First-principles data

formula; space group; case; experiment; method; remark; result
Ca2Mg2Al15; R-3m; -; -; DFT-r2SCAN; -; "zz component of the Ca electric-field-gradient tensor in its principal axis system 0.72 ×10²¹ V/m²; ηQ(Ca) 0.00; magnitude of the Ca quadrupole coupling constant 0.709 MHz; highest Ca NQR frequency 0.152 MHz; zz component of the Mg electric-field-gradient tensor in its principal axis system 0.20 ×10²¹ V/m²; ηQ(Mg) 0.00"
C18H12N2NiO4; C2/m; -; -; r²SCAN+rVV10; -; "occupation n_2p per N atom 3.4; VBM-referenced center of mass of the occupied N 2p partial DOS -5.02 eV; occupation n_1s per H atom 0.7; VBM-referenced center of mass of the occupied H 1s partial DOS -6.44 eV; occupation n_3d per Ni atom 8.2; VBM-referenced center of mass of the occupied Ni 3d partial DOS -1.50 eV"
MgGaAlS4; Imma; -; -; DFT-r2SCAN; -; effective mass of electrons 0.20 m_e
orthorhombic Y2W3O12; -; electron carriers; -; DFT-HSE06; -; "S (300 K, doping 1e+18 cm⁻³) -598 μV/K; S (300 K, doping 1e+19 cm⁻³) -400 μV/K; S (300 K, doping 1e+20 cm⁻³) -203 μV/K"
Cu2HgSiSeS3; Cm; electron carriers; -; r²SCAN+SOC; The undoped crystal's own electrons and holes change the coefficient by 10 μV/K or more up to 10¹⁹ per cm³ at 900 K, and the second set's often at heavier doping and lower temperature too. Those values hang on the gap, and on giving electrons and holes the same relaxation time. r2SCAN usually makes a gap too narrow. HSE06 gives these bands a gap of 1.39 eV; "S (600 K, doping 1e+18 cm⁻³) -364 μV/K; S (600 K, doping 1e+19 cm⁻³) -191 μV/K; S (600 K, doping 1e+20 cm⁻³) -102 μV/K"
CrO(PO4); Pnma; -; -; r²SCAN+U; -; "K/G 1.21; longitudinal wave speed cL 5.08 km/s; shear sound velocity 3.19 km/s; mean sound speed 3.51 km/s; Debye temperature 457 K; minimum lattice thermal conductivity κ_min 1.2 W m-1 K-1"
Ba3SrAu2O4I2; Cm; -; -; DFT-PBEsol; -; average volume per atom 27 Å3/atom
4H-SiC; -; S incorporated on the C sublattice adjacent to S incorporated on the C sublattice; -; DFT-HSE06; -; "M_tot (q = +3) 1 μ_B; M_tot (q = +2) 0 μ_B; M_tot (q = +1) 1 μ_B; M_tot (q = 0) 0 μ_B"
Tl2Nb3Br9; C2/m; -; -; r²SCAN+rVV10; -; "zz component of the Tl electric-field-gradient tensor in its principal axis system 8.60 ×10²¹ V/m²; ηQ(Tl) 0.74"
C15 ZrFe2; Fd-3m; -; ordered moment = -0.32 μB (single crystal, for Zr, 4.2 K, polarized and unpolarized neutron diffraction), ordered moment = 1.56 μB (MgCu2 type, for Fe); DFT-PBEsol; -; "spin moment at the Zr site 0.32 μ_B; spin moment at the Fe site 1.73 μ_B"
epsilon-Co3N; -; (10-10) plane strained biaxially by +1.6%, remaining dimensions unchanged; -; PBEsol+DMFT; -; "largest long-lived d-shell local moment in the paramagnetic state 0.574 μ_B; max. d-shell μ_inst 1.575 μ_B; ratio of the quasiparticle effective mass to the band mass 2.154"
Ba2BiInS5; Cmc2_1; Co incorporated on the In sublattice; -; r²SCAN+rVV10 with HSE06 band edges; further charges may be stable; "(0/+1) level relative to the valence band maximum 0.19 eV; (0/+1) level's depth below the conduction band minimum 2.09 eV; (-1/0) level relative to the valence band maximum 0.78 eV; (-1/0) level's depth below the conduction band minimum 1.50 eV"
BiScO4 (100) surface; P2/c; -; -; r²SCAN+rVV10; -; specific surface energy 1.3 J/m2
K3Bi2V3O12; C2/c; -; -; r²SCAN+SOC; -; "spin splitting of the valence band 0.00 meV; VB spin-splitting coefficient α 0.00 eV Å; spin splitting ΔCB 0.00 meV; coefficient α of the linear-in-k spin splitting in the conduction band 0.00 eV Å"
MgAuSb; F-43m; -; -; DFT-r2SCAN; -; N(EF) 0.13 per eV per atom
VSe2; C2/m; -; -; r²SCAN+rVV10; -; "reflectance at a wavelength of 450 nm 31 %; reflectance at a wavelength of 550 nm 42 %; reflectance at a wavelength of 633 nm 44 %; reflectance at a wavelength of 650 nm 44 %"